Simulation summary

According to HSE06, Aurivillius-phase Bi2NbO5F (Pca21, orthorhombic) has a calculated band gap Eg of 3.64 eV.
At the DSH level, TeAsI (P3m1, trigonal) shows a calculated band gap Eg of 1.40 eV.
At the HSE06 level, Li3CmSb2 (P-3m1) shows a calculated band gap Eg of 0.00 eV.
According to HSE06, KAcSnO4 (I4mm, tetragonal) has a calculated band gap Eg of 4.55 eV.
At the HSE06 level, K2UI2Br4 (C2/m) shows a calculated band gap Eg of 2.82 eV.
According to LDA, Al6Si5 (R-3c) has a calculated band gap Eg of 0.57 eV.
At the HSE06 level, AgCuZnSnSe4 (I-4, tetragonal) shows a calculated band gap Eg of 0.77 eV. Experiment gives AgCuZnSnSe4 (alloy, I-4) a band gap of 1.12 eV (film).
According to HSE06, IrNi2Cu (P4/mmm) has a calculated band gap Eg of 0.00 eV.
At the r2SCAN level, TaMoRhCu5 (Amm2, orthorhombic) (1 + 1 superlattice) shows a calculated band gap Eg of 0.00 eV.
According to HSE06, MgZn4STe4 (I-4m2, tetragonal) has a calculated band gap Eg of 2.30 eV.
At the HSE06 level, SrMn3(PO4)3 (Imma) shows a calculated band gap Eg of 1.68 eV.
At the DD-RSH-CAM level, C2H6N10O2 (P-1) shows a calculated band gap Eg of 6.27 eV.
According to PBEsol, LuNbGe4 (Amm2, orthorhombic) (remark: doubtful: it relaxed to a cell whose proportions differ from the given one's by over 8%) has a calculated band gap Eg of 0.00 eV.
According to r2SCAN+rVV10, CuAuBi (P-3m1) has a calculated band gap Eg of 0.00 eV.
At the DD-RSH-CAM level, Cs2Cu2Cl2IBr (Amm2, orthorhombic) (+4.5% uniaxial strain along [001]) shows a calculated band gap Eg of 5.17 eV.
At the HSE06 level, W3Mo2C5 (P-6m2) shows a calculated band gap Eg of 0.00 eV.
According to PBEsol+U, hexagonal ZnS has a calculated band gap Eg of 2.89 eV. As measured, ZnS (P63mc) has a band gap of 3.91 eV (2H, 2 K, gap at Gamma).
At the HSE06 level, Mg2PN3 (Cmc21) shows a calculated band gap Eg of 5.07 eV. In the lab, it shows an optical gap of 5.0 eV (at an unstated temperature, by diffuse reflectance spectroscopy).
At the HSE06 level, NiZrF6 (R-3) shows a calculated band gap Eg of 6.48 eV.
According to HSE06, SnGe2Se6 (C2/c, monoclinic) has a calculated band gap Eg of 2.01 eV.
According to LAK, SnP (C2/m, monoclinic) has a calculated band gap Eg of 0.82 eV.
According to HSE06, ThAgAsO (P4/mmm, tetragonal) has a calculated band gap Eg of 0.00 eV.
According to HSE06, Cs6HF5 (C2/m, monoclinic) has a calculated band gap Eg of 4.65 eV.
According to HSE06, CsTeF5 (Pnma, orthorhombic) has a calculated band gap Eg of 6.39 eV.